r2SCAN predicts that Al3 Ba2 Mg9 (#15) has a ΔEf of -0.11 eV atom⁻¹.
r2SCAN gives AlIn3P3Sb (Pm) (+2.4% uniaxial strain along [100]) a computed lowest direct band-gap energy E_dir of 0.485 eV.
r2SCAN gives As1 Nb2 Ta1 (#82) a N(EF) including spin-orbit coupling of 0.54 per eV per atom.
r2SCAN+SOC predicts that free carriers (electrons) in As2 Bi1 O8 Y1 (#119) has a (S²σ/τ)_max at T = 300 K of 8.0 ×10¹⁰ W/(m K² s), a (S²σ/τ)_max at T = 600 K of 19 ×10¹⁰ W/(m K² s) and a (S²σ/τ)_max at T = 900 K of 31 ×10¹⁰ W/(m K² s).
PBEsol predicts that Al1 Co2 Nb1 (#38) has an electronic DOS in a window of about ±0.2 eV centered on the Fermi energy of 0.787 states/eV per atom, a spin polarisation in the vicinity of the Fermi level of 1.35 % and a maximum spin magnetic moment on a single atom of 0.162 μ_B. Experimentally, Al1 Co2 Nb1 (Fm-3m) has an ordered moment of 0.67 μB (for Co).
r2SCAN predicts that Au1 In1 Mg1 Ti1 (#99) has a plasma energy of 2.73 eV, a vF,rms of 3.85 ×10⁵ m/s, a ρλ of 27.8 ×10⁻¹⁶ Ω m², a lowest plasma frequency ωp of 2.46 eV, a largest principal plasma frequency of 2.85 eV and a ρ0λ along the best axis of 26.2 ×10⁻¹⁶ Ω m².
r2SCAN+rVV10 predicts that Eu1 Hg1 S4 Sn1 (#40) has a Sn–S nearest-neighbor distance of 2.37 Å, a Hg–S nearest-neighbor distance of 2.45 Å and a Eu–S nearest-neighbor distance of 3.00 Å.
HSE06 predicts that a chemically disordered alloy of CuAl0.375Ga0.625Se2 (#122) has a computed E_gap of 1.65 eV.
r2SCAN+SOC gives Ni2 Rh1 Sn1 (#12) a spin contribution to the magnetization of 0.20 T.
r2SCAN gives Au2 Nb2 Ta1 (#139) (keeping the Nb2VAu2 lattice) an electronic DOS in a window of about ±0.2 eV centered on the Fermi energy of 0.638 states/eV per atom, a Voigt–Reuss–Hill shear modulus of 78.28 GPa, a VRH Young's modulus of 211.9 GPa, an elastic constant C11 of 316.1 GPa, an elastic constant C12 of 227.8 GPa and an elastic constant C13 of 190.4 GPa.
r2SCAN+rVV10 with HSE06 band edges gives Fd-3m ZnGa2O4(110) on F-43m GaAs(110) a valence-band edge of the film above that of the substrate of -3.28 eV and a conduction-band edge of the film above that of the substrate of -0.16 eV.
HSE06+SOC predicts that AlAs0.4375P0.5625/AlP, pseudomorphic on AlP(001) has a conduction-band edge of the second layer above that of the first layer of -0.0343 eV, a valence-band edge of the first layer above that of the second layer of 0.365 eV, a computed energy gap of the first layer of 1.92 eV and a computed energy gap of the second layer of 2.25 eV.
r2SCAN predicts that tetragonal lithium manganese(III) oxide has a ρ of 4.25 g/cc, a formation energy ΔEcp relative to the most competing phases of 18 meV per atom and a crystal binding energy relative to isolated atoms of 4.81 eV atom⁻¹. When LiMnO2 (orthorhombic, Pmmn) is measured, the density is 4.2 g/cm³.
PBEsol gives Mo1 N2 W2 Zr1 (#99) a K0 of 267 GPa.
r2SCAN+rVV10 gives Ba3 Pt1 S2 (#71) (at a temperature of 300 K) a κL,a of 3.5 W/(m·K), a lattice contribution to the b-axis thermal conductivity of 4.4 W/(m·K) and a lattice thermal conductivity κl in the c direction of 3.2 W/(m·K).
r2SCAN+rVV10 predicts that Ca3 Se4 Sn1 (#123) has a Ca–Se nearest-neighbor distance of 2.95 Å and a Sn–Se nearest-neighbor distance of 2.96 Å.
r2SCAN, harmonic gives Co4 Fe1 Ga1 (#12) a max. phonon freq. (r2SCAN) of 301 cm-1, a minimum r2SCAN phonon frequency at cell-doubling zone-boundary points (negative if imaginary) of 89 cm-1, a ratio of upper to lower edge energy of the lowest-energy phonon gap with the r2SCAN meta-GGA (taken as 1 if gapless) of 1 and a harmonic vibrational heat capacity per unit volume at 298 K calculated with r2SCAN of 3.304 MJ/(m³·K).
r2SCAN+rVV10 gives Cl8 H2 Na1 Sb1 (#12) an E_hull of 5 meV per atom, a crystal binding energy relative to isolated atoms of 2.64 eV atom⁻¹, a ρ of 2.50 g/cc and an E_form (SOC) of -1.043 eV atom⁻¹.
r2SCAN with HSE06 band edges gives the N_O defect in Bi2 O6 S1 (#15) (8f (0.09, 0.36, 0.78)) (remark: further charges may be stable) an acceptor level (0/-1) above Ev of 0.94 eV and an acceptor level (0/-1) below Ec of 3.10 eV.
r2SCAN+rVV10 and r2SCAN gives LiY(BH4)4 (P-42m) a frequency of the strongest Raman-active phonon of 2340 cm-1, an area percentage of the strongest Raman peak of 19, a scattering efficiency of the most intense Raman band of 140 ×10⁻⁹ per cm per sr, a Raman scattering efficiency dS/dΩ summed over all modes of 780 ×10⁻⁹ per cm per sr and an average electronic dielectric constant of 2.52.
r2SCAN gives Cu1 In1 Mg1 Ti1 (#99) a lightness (L*) of 79, a CIELAB a* of 2, a CIELAB b* of -1 and a CIELAB chroma of 2.
r2SCAN+rVV10 with HSE06 band edges predicts that P-3m1 Ti2O(0001) on P63mc CdSe(0001)A (remark: this method failed a lab check: a barrier's change between two metals on one substrate) has an n-type Schottky barrier of -0.42 eV and a p-type Schottky barrier of 1.87 eV.
r2SCAN+rVV10 predicts that Br1 Tc1 Th1 (#166) has a N(EF) including spin-orbit coupling of 0.62 per eV per atom.
r2SCAN+D3(BJ) gives BCl (P42/nmc) (at 0.5 GPa) a V/N of 20.5 Å³ per atom. Measurements on BCl (P42/nmc) at ambient pressure find a volume of 22.29 Å³/atom (diffraction).